DFT results

Q: What does GGA-PBEsol give for alpha-gallium phosphate (remark: without LO-TO splitting)?
A: The ω_max(Γ) is 1158 cm^-1.

Q: What does GGA-PBE give for NaTiS2 (sodium titanium disulfide) (R-3m, rhombohedral)?
A: The V/N is 18.3 Å^3/atom.
In experiments on NaTiS2 (R-3m), the volume is 17.87 Å³/atom (diffraction).

Q: What does GGA-PBEsol give for Sc2B (R-3m, rhombohedral)?
A: The ΔE_f is -0.04 eV/atom.

Task: estimate the r²SCAN result for FeCu2P2 (C2/m, monoclinic).
Answer: transport spin polarization 0.0 %, lowest intraband plasma frequency over all polarization directions 3.40 eV, largest principal plasma frequency 4.06 eV, resistivity–MFP product 17.0 10⁻¹⁶ Ω m², best-axis ρλ product 15.3 10⁻¹⁶ Ω m² and product of bulk resistivity and mean free path along the least favourable axis 21.6 10⁻¹⁶ Ω m²

Task: estimate the r²SCAN result for ScPdAl (P6_3/mmc, hexagonal).
Answer: ΔE_f -0.84 eV/atom

Q: What does PBEsol+D3 give for CdHgZnTe3 (P3m1, trigonal) (remark: doubtful: it includes the strain energy of another functional's geometry)?
A: The ΔE_f is -0.23 eV/atom.

Task: estimate the r²SCAN result for Zn2Ru(CN)6 (P-31m, trigonal).
Answer: V/N 13.5 Å^3/atom

Q: What does r2SCAN+rVV10 give for CaCuZnSi2 (I-4m2)?
A: The ΔE_f is -0.42 eV/atom.